marcasite-type OsP2 (Pnnm): calculated and measured properties

Heat capacity at 300 K
- calculated, LDA: 61.98 J/(K mol OsP2)
- calculated, PBEsol: 62.19 J/(K mol OsP2)
- measured: 71.14 J/(mol K) (heat capacity, orthorhombic, 298 K)

Band gap
- calculated, an optimally tuned hybrid with spin-orbit coupling, on the r2SCAN structure: 1.06 eV
- calculated, SCAN: 0.98 eV
- calculated, GW (G0W0@LDA): 0.59 eV
- calculated, GW (G0W0@PBEsol): 1.01 eV
- calculated, G0W0@PBE, on the r2SCAN structure: 1.12 eV
- calculated, LDA: 0.77 eV
- calculated, PBE: 0.76 eV
- calculated, PBE0: 2.12 eV
- calculated, G0W0@HSE06, on the r2SCAN structure: 1.33 eV
- calculated, PBE+D3: 0.78 eV
- calculated, r²SCAN: 0.90 eV
- calculated, PBEsol: 0.78 eV
- calculated, LC-ωPBE, on the r2SCAN structure: 5.64 eV
- calculated, GW (G0W0@PBE): 0.92 eV
- measured: 1.2 eV (C18)
- measured: 1.13 eV (powder, 298 K, diffuse reflectance)

Formation energy
- calculated, PBEsol: -0.6 eV/atom
- calculated, PBE0: -0.709 eV/atom
- calculated, PBE: -0.542 eV/atom
- calculated, r2SCAN-L: -0.521 eV/atom
- calculated, r2SCAN+rVV10, corrected for spin-orbit coupling: -0.593 eV/atom
- calculated, vdW-DF-cx: -0.56 eV/atom
- calculated, PBE+D3: -0.61 eV/atom
- calculated, LDA: -0.619 eV/atom
- calculated, r2SCAN+D4: -0.635 eV/atom
- calculated, r²SCAN: -0.607 eV/atom
- calculated, AM05: -0.595 eV/atom
- calculated, PET-OMAD-S (machine-learned potential): -0.588 eV/atom
- calculated, HSE06: -0.694 eV/atom
- calculated, vdW-DF2: -0.374 eV/atom
- measured: -33 kcal/mol, or -0.477 eV/atom (formation enthalpy, 298 K)
- measured: -31.5 kcal/mol, or -0.455 eV/atom (formation enthalpy, 298 K)